GaSb₃(PO₄)₆ (space group #146), at a temperature of 300 K by r2SCAN meta-GGA → lattice thermal conductivity along the a axis 2.3 W/(m K), b-direction phonon thermal conductivity kph 2.3 W/(m K), LTC along the c-axis 2.0 W/(m K)
Bi₆CoO₈(SO₄)₂ (space group #5) by r2SCAN+U → formation energy per atom -1.53 eV per atom
Pt2Au2Zn3 (space group C2/m) by r2SCAN meta-GGA → imaginary part of the interband dielectric function at 0.5 eV 38, imaginary part of the interband dielectric function at 0.75 eV 41, imaginary part of the interband dielectric function at 1 eV 24, imaginary part of the interband dielectric function at 1.25 eV 21, imaginary part of the interband dielectric function at 1.5 eV 15, imaginary part of the interband dielectric function at 2 eV 15
CaLaRh2N2 (space group P-4m2), (101) surface, ending in Ca over RhN2 and, on the other side, ending in Rh over La by r2SCAN meta-GGA → average surface energy of the two slab faces 1.41 J/m2, average isotropic surface stress (positive = tensile) 1.4 N/m
SrTcF₆ (space group #166) by r2SCAN meta-GGA → paramagnetic Curie temperature θp -0.43 K
HfZrNi4Ga2 (space group P-6m2) by r2SCAN meta-GGA → reflectivity at 450 nm 46 %, reflectivity at 550 nm 45 %, reflectivity at 633 nm 40 %, reflectivity at 650 nm 41 %
Cu₄NiSi₂S₇ (space group #1), (12̄1) surface plane, top layer 2 S (out of 7 S), then Cu₄NiSi₂, from the bulk band edges by r2SCAN meta-GGA → surface ionisation energy 6.64 eV
CsK2TlI4 (space group P2/m) by r2SCAN+rVV10 → mean Bader effective charge QB of Cs 0.80 e, mean Bader effective charge QB of K 0.83 e, mean Bader effective charge QB of Tl 0.62 e, mean Bader effective charge QB of I -0.77 e
Ba₄GeN₄ (space group #2) by r2SCAN meta-GGA → r²SCAN bandgap excluding SOC 1.50 eV
Tl₂HgSnBr₄ (space group #12) by r2SCAN + spin-orbit coupling → VB spin splitting 0.00 meV, k-linear spin-splitting coefficient of the valence band 0.00 eV Å, energy separation of the spin-split conduction bands 0.00 meV, spin-splitting coefficient α for conduction electrons 0.00 eV Å
UGeS (space group P4/nmm) by r2SCAN meta-GGA → crystallographic density Dx 8.97 g/cm^3; vs measured: density 9.43 g/cm³ (tetragonal, X-ray density)
AuIn₃Ga₃Ge₂ (space group #189) by r2SCAN meta-GGA → mean Bader basin volume V_Bader of Au 24.0 Å3, mean Bader basin volume V_Bader of In 21.8 Å3, mean Bader basin volume V_Bader of Ga 17.5 Å3, mean Bader basin volume V_Bader of Ge 22.6 Å3
Mn5ZnGa4 (space group P4/mmm), +2.4% biaxial strain in the (001) plane by GGA-PBEsol → magnetic moment 1.22 μ_B/atom
Fe₆Co₅Pt (space group #164), substitutional Ru impurity at the Fe site (next to 8 Co and 6 Fe), substituted fraction x = 1/18 by r2SCAN meta-GGA → substitution energy 0.72 eV
Lu2SiO5 (space group P21/c) by r2SCAN meta-GGA → pressure coefficient of the highest-frequency mode 11.5 cm-1/GPa, γi of the highest-frequency mode 1.20, volumetric elastic modulus 106 GPa; vs measured: Lu2SiO5 (C2/c): bulk modulus 113 GPa (polycrystal, 295 K, impulse excitation)
GdCuZn₂ (space group #63) by r2SCAN meta-GGA → largest local moment 7.13 μB, spontaneous magnetization 1.26 T, modulus of the electron spin polarization P(EF) 17 %, min(E_non-FM) − EFM 21 meV per magnetic atom